Q: What does DFT-r2SCAN give for orthorhombic BaMg7Zn5 (space group #44)?
A: The plasma frequency is 4.21 eV, the rms Fermi velocity is 6.43 ×10⁵ m/s, the resistivity times mean free path is 19.3 ×10⁻¹⁶ Ω m², the lowest plasma frequency is 3.57 eV, the highest plasma frequency is 5.21 eV and the resistivity times mean free path along best axis is 13.4 ×10⁻¹⁶ Ω m².

Q: What does DFT-r2SCAN give for hexagonal TiNiOs (space group #194)?
A: The energy of the cheapest swap of two unlike atoms is 1.40 eV.

Q: What does r2SCAN+rVV10 give for rhombohedral Tl6TaCl12 (space group #148)?
A: The plasma frequency is 0.95 eV, the rms Fermi velocity is 1.26 ×10⁵ m/s, the resistivity times mean free path is 74.5 ×10⁻¹⁶ Ω m², the lowest plasma frequency is 0.22 eV, the highest plasma frequency is 1.15 eV and the resistivity times mean free path along best axis is 50.9 ×10⁻¹⁶ Ω m².

Task: estimate the DFT-r2SCAN result for orthorhombic V4CoPt5 (space group #47).
Answer: density 14.6 g/cm³

Task: estimate the DFT-r2SCAN result for monoclinic Ba2Sr (space group #8).
Answer: resistivity times mean free path along worst axis 147 ×10⁻¹⁶ Ω m² and spin polarisation of current 37 %

Task: estimate the DFT-r2SCAN result for monoclinic PbGe7SeTe7 (space group #8).
Answer: mean distance from the Pb site to its 6 nearest neighbours 3.219 Å

Task: estimate the r2SCAN shifted to the HSE06 gap result for CsCaZrF7 (space group Cmcm).
Answer: refractive index at 589 nm (along a) 1.50, refractive index at 589 nm (along b) 1.50 and refractive index at 589 nm (along c) 1.48

Task: estimate the r2SCAN+rVV10 with HSE06 band edges result for interstitial Sb in Ga7AlSb8 (space group F-43m).
Answer: emission width at 300 K (hole capture at charge -1) 0.18 eV

Q: What does DFT-HSE06 give for Li4Si2S5O (space group Cm)?
A: The density is 2.001 g/cm³, the mean distance to the nearest neighbour is 2.088 Å, the lattice constant a is 6.562 Å, the lattice constant b is 11.36 Å, the lattice constant c is 6.544 Å and the β of the conventional cell is 117.7 °.

Task: estimate the r2SCAN+U result for rhombohedral KAg2PuCl6 (space group #148).
Answer: magnetic moment 0.5 μB/atom

Task: estimate the r2SCAN+rVV10 result for Ba2Sb2Te (space group I4/mmm).
Answer: calculated band gap 0.0 eV

Q: What does DFT-r2SCAN give for tetragonal Sc2Rh3In (space group #123)?
A: The colour CIELAB (L*) is 72, the colour CIELAB (a*) is 3, the colour CIELAB (b*) is 12 and the colour CIELAB (C*) is 12.

Q: What does DFT-r2SCAN give for L12 Fe3Ga?
A: The volume is 12 Å³/atom.
In the lab, Fe3Ga (Pm-3m) shows a volume of 12.67 Å³/atom (diffraction).

Task: estimate the SevenNet-0 (machine-learned potential) result for tetragonal TaAsO5 (space group #85).
Answer: formation energy -2.0 eV/atom

Task: estimate the LAK result for orthorhombic CsGeB3O7 (space group #33).
Answer: formation energy -2.4 eV/atom

Task: estimate the r2SCAN+rVV10 shifted to the HSE06 gap result for triclinic C14H12BrNO (space group #2).
Answer: refractive index at long wavelengths 1.85, electronic permittivity 3.43, refractive index at 589 nm 1.92, birefringence at long wavelengths 0.492, birefringence at 589 nm 0.570 and Abbe number 13